Computed values

With sX-LDA, we obtain for tetragonal strontium molybdate(VI) (biaxially strained by +1.5% in the (001) plane) a calculated electronic band gap of 5.0 eV.
With GW (G0W0@HSE06), we obtain for Al3B3N3SbP2 (space group P31m) (+1.5% biaxial strain in the (0001) plane) a calculated electronic band gap of 1.7 eV.
With CAM-B3LYP, we obtain for ordered SrAl3.5Ga0.5S7 (space group P1) a calculated electronic band gap of 6.6 eV.
With HSE06, we obtain for Fr3CuAg2Bi2 (space group C2/m) (C2/m chemical order, 33% hetero-pairs) a calculated electronic band gap of 1.4 eV.
Calculations on PbInAsSe (space group R3m) with HSE06 yield a calculated electronic band gap of 0.8 eV.
With r²SCAN+rVV10, we obtain for C14H17FN2O2S (space group P21) a calculated electronic band gap of 3.4 eV.
Calculations on wurtz-kesterite Li2ZnSnS4 with HSE06 yield a calculated electronic band gap of 3.4 eV. Experiment gives it a band gap of 2.87 eV (powder, diffuse reflectance).
With HSE06, we obtain for Sc2S3 (discandium trisulfide) (space group Fddd) a calculated electronic band gap of 2.0 eV. As measured, it has a band gap of 2.8 eV.